Calculated properties

AsNb₂P (space group P6̄m2, #187) was studied in r2SCAN, where its bulk modulus B equals 180 GPa.
N₅V₄ (space group I4/m, #87) was studied in the learned potential PET-OMATPES, at its own relaxed structure and not DFT's, where its equilibrium volume predicted by a machine-learned interatomic potential equals 9.05 Å³ per atom, its E_f (MLIP energies, MLIP-relaxed geometries) equals -1.098 eV atom⁻¹ and its machine-learned force field energy above the hull of competing phases at MLFF-optimised geometries equals 79 meV per atom.
Bi₂InPSe₃ (space group P3m1, #156) was studied in r²SCAN with spin-orbit coupling, where its single-axis share of the spin texture at the conduction band minimum in r²SCAN equals 50 %, its r2SCAN spin splitting at the conduction band minimum equals 24 meV, its spin splitting at the top of the valence band with the r2SCAN meta-GGA equals 65 meV, its r2SCAN Rashba coefficient αR at the CBM equals 0.76 eV Å and its valley splitting energy at the top of the valence band with the r2SCAN meta-GGA equals 0.000 meV.
Within r2SCAN, FeO₄V (space group Cmcm, #63) is found to have a spin polarisation of the current along its most favourable direction of 0.0 %, a largest altermagnetic splitting between spin-up and spin-down bands of 0.00 eV, a mean altermagnetic band splitting of 0.000 eV and an altermagnetic (AM) stabilisation energy ΔE = min(E_non-AM) − min(EAM) of -6.2 meV per magnetic atom.
C₂SiZr (space group R3m, #160) (uniaxial strain ε = +2.25% along [0001]) was studied in PBEsol, where its C44 equals -22.07 GPa, its total energy per atom referenced to zero strain equals 6.329 meV per atom and its uniaxial stress σ (positive in tension) equals 6.941 GPa.
Within PBE, cubic CTa (uniaxial strain ε = +2.4% along [001]) is found to have a basal-plane ρλ of 7.114 10⁻¹⁶ Ω m², a bulk resistivity × MFP, c direction of 7.322 10⁻¹⁶ Ω m², a total energy per atom referenced to zero strain of 11.05 meV per atom and a uniaxial stress σ (positive in tension) of 13.63 GPa.
Within HSE06, LiInI2 (space group I4/mcm) is found to have a calculated band gap of 1.1 eV.
Within r2SCAN, Na₂S₉Sc₂Zn₅ (space group P3m1, #156) is found to have a density of 3.49 g/cm³, a signed distance to the hull of all other phases (positive above) of 18 meV per atom and a cohesive energy of the solid of 3.88 eV atom⁻¹.
Within r2SCAN, BaFe2SbO6 (space group P21/m) is found to have a cell volume per atom of 15 Å³ per atom.
Within PET-OMAD-S (machine-learned potential), AgSb₂Y (space group P4/nmm, #129) is found to have a C44 of 38.93 GPa, a Voigt-Reuss-Hill Poisson ratio ν_VRH of 0.288, a polycrystalline longitudinal sound velocity of 3.877 km/s, an aggregate shear-wave velocity VS of 2.115 km/s and a Debye temperature (elastic) of 245.4 K.
Fe3GaTe2 (space group P63/mmc) was studied in PBE, where its density equals 6.62 g/cm³, its signed distance to the hull of all other phases (positive above) equals 25 meV per atom, its cohesive energy of the solid equals 3.84 eV atom⁻¹ and its density of states at the Fermi level equals 0.44 per eV per atom.
InN₂Sc (space group P4̄m2, #115) (uniaxial strain ε = -1.2% along [001]) was studied in PBEsol, where its total energy per atom referenced to zero strain equals 0.464 meV per atom and its uniaxial stress σ (positive in tension) equals -0.756 GPa.
Within PBE, RbSn (space group C2/c, #15) is found to have a magnetization M of 0.0 μB per atom.
BiRuTh (space group F4̄3m, #216) was studied in r²SCAN+rVV10, where its magnetization M equals 0.2 μB per atom.
Within PBEsol, Reuss's bound at 300 K, Mg₂Ni₃Si Laves phase is found to have a BR (300 K, PBEsol) of 131.8 GPa.
Within r²SCAN+U, Ni₃O₆Te (space group P1, #1) (remark: the magnetic order is undecided) is found to have a saturation magnetisation μ_0M_s of 0.00 T.
Within r2SCAN, B₂NaO₆Sb (space group R3̄c, #167) is found to have a magnetization M of 0.0 μB per atom.
Within PBE0, Ruddlesden-Popper O₄Sr₂Ti (uniaxial strain ε = -1% along [001]) is found to have a calculated band gap of 4.2 eV. In experiments on unstrained O4Sr2Ti (I4/mmm), the band gap is 3.5 eV (powder, UV-Vis against BaSO4).
Within PBE, Nb₂Si₃Y₃ (space group P6₃/mcm, #193) is found to have a density of 5.48 g/cm³, a signed distance to the hull of all other phases (positive above) of 72 meV per atom, a cohesive energy of the solid of 5.67 eV atom⁻¹ and a density of states at the Fermi level of 0.63 per eV per atom.
K2Pt (space group Fm-3m) was studied in r²SCAN+rVV10, where its density equals 4.35 g/cm³ and its cohesive energy of the solid equals 2.61 eV atom⁻¹.
N₂NbTa (space group P6̄m2, #187) was studied in PBEsol, where its bulk modulus B equals 350 GPa.
Within r2SCAN, gamma-VH2 (space group Fm-3m) is found to have a cell volume per atom of 6 Å³ per atom. In experiments on VH2 (Fm-3m), the volume is 6.49 Å³/atom (diffraction).
Within PBEsol, bcc V (at 3 gigapascals) is found to have a C44 of 22.59 GPa, a Voigt-Reuss-Hill Poisson ratio ν_VRH of 0.416, a polycrystalline longitudinal sound velocity of 6.258 km/s, an aggregate shear-wave velocity VS of 2.379 km/s and a Debye temperature (elastic) of 343.7 K. Experiment gives V (A2, Im-3m) at ambient pressure a Debye temperature of 383 K. Experiment gives V (Im-3m) at ambient pressure a longitudinal speed of sound of 5.93 km/s (polycrystal, 295 K, ultrasonic interferometry) and a transverse speed of sound of 2774 m/s (293 K). Experiment gives V (bcc, Im-3m) at ambient pressure a C44 of 43 GPa and a Poisson's ratio of 0.37.
AgF₂K (space group Fd3̄m, #227) was studied in HSE06, where its calculated min. direct gap equals 3.77 eV.